{"compound": "Heusler GaMnCo2", "space_group": "No. 225", "method": "GGA-PBEsol", "energy relative to the P4/mmm (form 1) phase [meV/atom]": -67.28, "νH": 0.309, "longitudinal acoustic velocity (polycrystalline average) [km/s]": 6.204, "polycrystalline transverse sound velocity [km/s]": 3.264, "Debye temperature (elastic) [K]": 486.1, "measured": "Debye temperature 360 K (L21 full Heusler, single crystal, calorimetric, specific heat)"}